| formula | space group | case | functional | cell volume per atom [A^3/atom] | experimental value |
|---|---|---|---|---|---|
| BaSr3Cl4Br4 | No. 107 | - | DFT-LDA | 29.6 | - |
| Ti2VSi2Ge | Cmmm | - | r²SCAN | 14.3 | - |
| TiWRu3Al3 | No. 25 | - | OFR2 | 14.3 | - |
| Ta2AlC MAX phase | No. 194 | - | r²SCAN | 14.2 | - |
| perovskite strontium tin oxide | No. 62 | - | HSE | 13.2 | volume = 13.07 Å³/atom (diffraction) |
| Mg4IrAuSn2 | No. 187 | - | MS-PBEl | 20.0 | - |
| CuGe2SeTe2 | Imm2 | - | PET-OMat-S (machine-learned potential) | 25.9 | - |
| BaFe2SbAs | No. 107 | - | GGA-PBEsol | 20.6 | - |
| C12H8Cl2N2 | No. 14 | - | r²SCAN+rVV10 | 10.9 | volume = 11.27 Å³/atom (298 K, diffraction) |
| Nb0.75V0.25Al3 | I4/mmm | random alloy | r²SCAN | 15.4 | - |
| V4Si | No. 198 | - | r²SCAN | 13.2 | - |
| InGeSe | R-3m | - | r²SCAN | 28.2 | - |
| SrTiSn3 | No. 194 | - | r²SCAN | 26.6 | - |
| Zn2TaMoO6 | P21/m | - | r²SCAN+U | 10.9 | - |
| Zr4FeNiAs2 | No. 6 | - | r²SCAN | 17.9 | - |
| Y2InGa | No. 38 | - | r²SCAN | 26.1 | - |